Laboratory data

Experiment gives EuAuIn2 (Cmcm, 16 atoms per cell, X-ray diffraction) a unit cell volume of 389.9 Å³.
Experiments find that Sn4SI6 (C2/m, Z = 4, diffraction) has a unit cell volume of 1569 Å³.
Experiments find that TaFeSb (cubic half-Heusler, F-43m, 12 atoms per cell, ceramic, powder XRD) has a unit cell volume of 209.4 Å³.
Experiment gives Mn3Si (cubic AlFe3-type, Fm-3m, 16 atoms per cell, powder, 300 K, X-ray diffraction) a unit cell volume of 187.1 Å³.
Experiment gives CePd5Al2 (tetragonal ZrNi2Al5-type, I4/mmm, 16 atoms per cell, powder x-ray diffraction) a unit cell volume of 257.1 Å³.
Experiments find that C3H6O3N8 (P21/c, 80 atoms per cell, 150 K, diffraction) has a unit cell volume of 737.1 Å³.
Experiments find that V3Si (cubic, Pm-3n, Z = 2, single crystal, 80 K, plastically deformed under 10%, 24.9 at% Si, Kossel X-ray diffraction) has a unit cell volume of 105.1 Å³.
Experiment gives C3H3ON (Pca21, 64 atoms per cell, 2 K, diffraction) a unit cell volume of 610.5 Å³.
Experiments find that ZnSO4 (Pnma, 24 atoms per cell, 298 K, X-ray powder diffraction) has a unit cell volume of 276.1 Å³.
Experiment gives Cs2ReCl6 (Fm-3m, Z = 4, diffraction) a unit cell volume of 1078 Å³.
Experiments find that AlPd (CsCl type, Pm-3m, 2 atoms per cell, high-temperature modification, X-ray diffraction) has a unit cell volume of 28.18 Å³.
Experiments find that UNiSn (F-43m, 12 atoms per cell, diffraction) has a unit cell volume of 260.3 Å³.
Experiment gives SrSn3Pd (I4mm, Z = 2, diffraction) a unit cell volume of 257.7 Å³.
Experiments find that KCuF3 (I4/mcm, 20 atoms per cell) has a unit cell volume of 269.2 Å³.
Experiments find that Cu2Se (α, R-3m, 18 atoms per cell, hexagonal axes, structure disputed) has a unit cell volume of 301 Å³.
Experiments find that TiZn2O4 (H1_1 (spinel type), Fd-3m, Z = 8, diffraction) has a unit cell volume of 603.4 Å³.